DFT results

VC2 (P6/mmm, no. 191), on the lattice of VB2; WC; DOS near EF (about ±0.2 eV): 0.665 states/eV per atom; Fermi-surface average of vF: 5.463 10⁵ m/s; maximum spin magnetic moment on a single atom: 0.000 μB
Ge2O (P-3m1, no. 164); PBEsol; DOS near EF (about ±0.2 eV): 0.360 states/eV per atom; Fermi-surface average of vF: 9.741 10⁵ m/s; free-carrier plasma energy averaged over all directions: 8.556 eV; bare in-plane plasma frequency ωp,ab: 9.212 eV; ωp ∥ c: 7.066 eV; direction-averaged ρλ: 7.435 10⁻¹⁶ Ω m²
antiperovskite La3AlN (Pm-3m), on the lattice of La3InN; r²SCAN; DOS near EF (about ±0.2 eV): 0.446 states/eV per atom; shear modulus (VRH average): 43.35 GPa; aggregate Young's modulus Y (VRH): 105.9 GPa; second-order elastic constant C11: 125.8 GPa; second-order elastic constant C12: 32.04 GPa; second-order elastic constant C44: 41.14 GPa
AuSb2GaSe5 (P3m1); PW91; DOS near EF (about ±0.2 eV): 0.214 states/eV per atom
Zr2TiN (P63/mmc, no. 194), on the lattice of Zr2InN; PBEsol; DOS near EF (about ±0.2 eV): 0.947 states/eV per atom
Nb4Al2CN (P-3m1, no. 164); r²SCAN; DOS near EF (about ±0.2 eV): 0.310 states/eV per atom; shear modulus (VRH average): 117.1 GPa; aggregate Young's modulus Y (VRH): 293.2 GPa; second-order elastic constant C11: 328.2 GPa; second-order elastic constant C12: 128.5 GPa; second-order elastic constant C13: 131.8 GPa
TiP (P63/mmc, no. 194); PBE; DOS near EF (about ±0.2 eV): 0.384 states/eV per atom
TaC (P-6m2, no. 187), on the lattice of WC; PBEsol; DOS near EF (about ±0.2 eV): 0.682 states/eV per atom; Fermi-surface average of vF: 4.340 10⁵ m/s
CaGaO (P4/nmm); r2SCAN+D3(BJ) (remark: doubtful); DOS near EF (about ±0.2 eV): 0.216 states/eV per atom
Cu2MoRu (P4/mmm, no. 123); PBEsol; DOS near EF (about ±0.2 eV): 0.721 states/eV per atom; Fermi-surface average of vF: 3.550 10⁵ m/s; shear modulus (VRH average): 77.30 GPa; aggregate Young's modulus Y (VRH): 208.9 GPa; second-order elastic constant C11: 330.6 GPa; second-order elastic constant C12: 219.7 GPa
δ-HfN, +3% uniaxial strain along [001], other dimensions held; optB86b-vdW; DOS near EF (about ±0.2 eV): 0.318 states/eV per atom; Fermi-surface average of vF: 10.37 10⁵ m/s; free-carrier plasma energy averaged over all directions: 9.011 eV; bare in-plane plasma frequency ωp,ab: 9.122 eV; ωp ∥ c: 8.786 eV; direction-averaged ρλ: 6.701 10⁻¹⁶ Ω m² [measured: HfN (Fm-3m): plasma energy 8.01 eV (film, 295 K, Drude-Lorentz fit to published optical spectra), plasma energy 8.09 eV (film, 295 K, Drude-Lorentz fit to published optical spectra)]
Li (Im-3m, no. 229), -1.5% biaxial strain in the (111) plane; PBE; DOS near EF (about ±0.2 eV): 0.479 states/eV per atom; Fermi-surface average of vF: 8.349 10⁵ m/s; free-carrier plasma energy averaged over all directions: 6.771 eV; bare in-plane plasma frequency ωp,ab: 6.800 eV; ωp ∥ c: 6.712 eV; direction-averaged ρλ: 9.278 10⁻¹⁶ Ω m² [measured: unstrained Li (Im-3m): plasma energy 6.4 eV (by fitting optical data), plasma energy 6.4 eV (Drude fit to optical data)]
SnZn2O3 (I4/mmm, no. 139); PBEsol; DOS near EF (about ±0.2 eV): 0.125 states/eV per atom
Hf2TiC2N (P-3m1); WC; DOS near EF (about ±0.2 eV): 0.181 states/eV per atom
A15 Nb3Sn, +1.5% biaxial strain in the (001) plane; PBEsol; DOS near EF (about ±0.2 eV): 1.281 states/eV per atom; average in-plane normal stress (+ tensile, − compressive): 3.489 GPa
ZrIn (P4/nmm); LDA; DOS near EF (about ±0.2 eV): 1.189 states/eV per atom; Fermi-surface average of vF: 3.300 10⁵ m/s
ScSe, thin (110)-oriented layer, about 12 Å thick, with P for the outermost Se; LDA; DOS near EF (about ±0.2 eV): 0.619 states/eV per atom
Dy2O2Te (I4/mmm, no. 139); PBE; DOS near EF (about ±0.2 eV): 2.604 states/eV per atom; electron spin polarization in an energy window around EF: -94.57 %; maximum spin magnetic moment on a single atom: 4.737 μB
bcc Mo; PW91; DOS near EF (about ±0.2 eV): 0.626 states/eV per atom; Fermi-surface average of vF: 7.977 10⁵ m/s
AgBiTe2 (R-3m); LAK; DOS near EF (about ±0.2 eV): 0.102 states/eV per atom
TiTaNbN3 (P3m1, no. 156); PBE; DOS near EF (about ±0.2 eV): 0.419 states/eV per atom
A15 V3Sn; LDA; DOS near EF (about ±0.2 eV): 1.471 states/eV per atom
Ti2NbCN2 (I4mm, no. 107), on the lattice of Zr2NbCN2; optB86b-vdW; DOS near EF (about ±0.2 eV): 0.423 states/eV per atom
NbC(10-10) slab (P63/mmc, no. 194), 8.1 Å film; r²SCAN; DOS near EF (about ±0.2 eV): 0.445 states/eV per atom
Li2RhGa (F-43m, no. 216); PBEsol; DOS near EF (about ±0.2 eV): 0.326 states/eV per atom; Fermi-surface average of vF: 7.829 10⁵ m/s; shear modulus (VRH average): 39.21 GPa; aggregate Young's modulus Y (VRH): 103.0 GPa; second-order elastic constant C11: 116.3 GPa; second-order elastic constant C12: 79.94 GPa
CrB-type ScSi (Cmcm, no. 63); PBE; DOS near EF (about ±0.2 eV): 0.515 states/eV per atom
AuCu3-type YIn3, +1% biaxial strain in the (001) plane; LDA; DOS near EF (about ±0.2 eV): 0.439 states/eV per atom; Fermi-surface average of vF: 7.200 10⁵ m/s; strain energy Es: 2.025 meV atom⁻¹; average in-plane normal stress (+ tensile, − compressive): 1.404 GPa
NiFe (R-3m, no. 166); PBEsol (remark: doubtful); DOS near EF (about ±0.2 eV): 0.979 states/eV per atom
MoTiC2 (R-3m, no. 166), on the lattice of MoVC2; optB88-vdW; DOS near EF (about ±0.2 eV): 0.325 states/eV per atom; Fermi-surface average of vF: 5.413 10⁵ m/s
ZrS (P4/nmm), (110) surface, 7.7 Å film; RPBE; DOS near EF (about ±0.2 eV): 0.536 states/eV per atom
gamma-TiAl (P4/mmm), at 8 GPa; PBEsol; DOS near EF (about ±0.2 eV): 0.886 states/eV per atom; Fermi-surface average of vF: 3.758 10⁵ m/s; shear modulus (VRH average): 78.22 GPa; aggregate Young's modulus Y (VRH): 199.9 GPa; second-order elastic constant C11: 246.4 GPa; second-order elastic constant C12: 83.53 GPa [measured: TiAl (γ, P4/mmm) at ambient pressure: shear modulus 70.1 GPa, Young's modulus 175 GPa]
ε-TiH2 (I4/mmm, no. 139); PBEsol; DOS near EF (about ±0.2 eV): 0.384 states/eV per atom; free-carrier plasma energy averaged over all directions: 3.180 eV; bare in-plane plasma frequency ωp,ab: 3.143 eV; ωp ∥ c: 3.252 eV; direction-averaged ρλ: 15.00 10⁻¹⁶ Ω m²; in-plane ρλ product: 15.38 10⁻¹⁶ Ω m²